Simulation summary

We ran PBE on HgBr2Cl4 (space group P2/m) and found that its V/N is 35.0 Å³ per atom.
We ran HSE06 on Fe2O(PO4) (space group I4_1md) and found that its calculated band gap E_g is 1.19 eV.
We ran PBE on L12 ScAl3 (lattice fixed to that of ScGa3) (remark: doubtful) and found that its Fermi velocity averaged over the Fermi surface is 6.881 10⁵ m/s.
We ran WC on half-Heusler HfPtGe (space group F-43m) and found that its direction-averaged hole mass m_h (harmonic mean) is 0.327 m₀.
When Fe(OH)3 (space group Cc) (transition: Néel) is calculated with r2SCAN+U+rVV10 fit to orders, mean field, the Néel temperature in the mean-field approximation from a fit to the energies of magnetic configurations is 581 K.
We ran PBEsol on YAg (space group Pm-3m) and found that its V/N is 23.0 Å³ per atom. Experimentally, it has a volume of 23.70 Å³/atom (diffraction).
We ran PBEsol on L12 AuCu3 and found that its near-Fermi-level density of states (DOS, window half-width ≈ 0.4 eV) is 0.275 states/eV per atom, its Voigt–Reuss–Hill shear modulus is 57.03 GPa, its Young's modulus (Voigt–Reuss–Hill average) is 153.9 GPa, its elastic stiffness c11 is 215.6 GPa, its elastic stiffness c12 is 148.0 GPa and its elastic stiffness c44 is 81.01 GPa. Experiment gives it a C11 of 187 GPa (L1_2, single crystal, 298 K), a C12 of 135 GPa (L1_2, single crystal, 298 K) and a C44 of 66.3 GPa (single crystal). Experiment gives AuCu3 (fcc, Fm-3m) a Young's modulus of 114.74 GPa (polycrystal).
We ran HSE06 on PN (space group Pnma) and found that its calculated band gap E_g is 2.26 eV.
When BaAl2Te4 (space group P4/nbm) is calculated with r2SCAN, the V/N is 36.0 Å³ per atom. Experiment gives it a volume of 34.77 Å³/atom (diffraction).
When RbTl2BSe3 (space group P2_1) is calculated with r2SCAN+rVV10, the pressure derivative of the average refractive index (dn/dP) is 96.44 10⁻³ per GPa, the max. stress optical coefficient (SOC) is 60.2 per TPa, the maximum M_2 (longitudinal acoustic mode) is 414.1 10⁻¹⁵ s³/kg and the largest Brillouin scattering figure of merit n⁷p²/ρv is 4393.8 10⁻⁹ m² s/kg.
When NaCl-type HfC is calculated with PBE, the Hill-averaged Poisson ratio is 0.196, the isotropic aggregate V_P is 6.230 km/s, the transverse wave speed c_T in a polycrystalline solid is 3.832 km/s and the Debye temperature from elastic constants is 540.4 K. In experiments on it, the Poisson's ratio is 0.18 (298 K) and the Debye temperature is 552 K (NaCl type, from elastic constants).
When HfMoB (space group Cmcm) is calculated with r2SCAN, the net magnetic moment μ is 0.00 μB per atom.
When UNpSe5 (space group Pmmn) is calculated with r2SCAN, the V/N is 23.5 Å³ per atom.
We ran CHGNet 0.3.0+D3(BJ) (machine-learned potential) on PbMg2N2 (space group P-3m1) (lattice fixed to that of CaMg2N2) (remark: without LO-TO splitting) and found that its ω_max(Γ) is 495 cm-1.
We ran WC on hexagonal Co2Ge (at a pressure of 2 GPa) and found that its calculated band gap E_g is 0.00 eV. As measured, Co2Ge (hexagonal, P63/mmc) at ambient pressure has a band gap of 0 eV (metallic, no gap).
We ran PBEsol on A15 Mo3Si (space group Pm-3n) and found that its near-Fermi-level density of states (DOS, window half-width ≈ 0.4 eV) is 0.484 states/eV per atom, its Voigt–Reuss–Hill shear modulus is 139.3 GPa, its Young's modulus (Voigt–Reuss–Hill average) is 356.5 GPa, its elastic stiffness c11 is 503.9 GPa, its elastic stiffness c12 is 151.6 GPa and its elastic stiffness c44 is 119.1 GPa. In experiments on it, the Young's modulus is 295 GPa (A15), the C11 is 505 GPa (single crystal, nanoindentation) and the C44 is 130 GPa (single crystal, nanoindentation).
When GeVCSn (space group P3m1) is calculated with PBEsol, the net magnetic moment μ is 0.35 μB per atom.
We ran r2SCAN on GdPt2Ga2 (space group P4/nmm) and found that its ρ_calc is 12.37 g/cm³, its atomisation energy per atom is 5.24 eV atom⁻¹ and its N(E_F) is 0.52 per eV per atom.
When CsK2P (space group Fm-3m) is calculated with PBEsol, the Voigt–Reuss–Hill shear modulus is 8.80 GPa, the Young's modulus (Voigt–Reuss–Hill average) is 22.59 GPa, the elastic stiffness c11 is 26.52 GPa, the elastic stiffness c12 is 12.72 GPa and the elastic stiffness c44 is 10.36 GPa.
We ran Boltzmann equation in PET-MAD, on a structure that the potential relaxed and DFT didn't on BaIn2P2 (space group Imm2) (temperature: 300) and found that its average κ_L at 300 K (MLIP, BTE) is 6.34 W/(m·K), its largest eigenvalue of the κ_l tensor at 300 K (MLIP + BTE) is 6.85 W/(m·K), its lowest directional lattice thermal conductivity at 300 K from the Boltzmann transport equation with a machine-learning interatomic potential is 6.04 W/(m·K), its κ_L,max/κ_L,min at 300 K (MLIP, BTE) is 1.13, its direction-averaged LTC in the isotopically pure limit at 300 K (MLP-based phonon BTE) is 6.36 W/(m·K) and its avg. phonon linewidth/frequency (300 K, BTE, ML potential) is 2.0 %.
When Lu2CCl2 (space group P3m1) is calculated with r2SCAN+rVV10, the V/N is 20.0 Å³ per atom.
When hcp Ru (space group P6_3/mmc) (at a pressure of 3 GPa) is calculated with GFN1-xTB (tight binding), the lowest optical phonon frequency at Γ (imaginary shown as negative) is 162.2 cm-1.
When β-MgPd3 is calculated with PBEsol, the electron-phonon mass enhancement parameter λ is 0.284 and the electron MFP at 300 K is 12.13 nm.
When Sc2NS (space group R-3m) is calculated with phonons alone in r2SCAN, at 300 K, the r2SCAN electron mean free path at 300 K is 6.0 nm.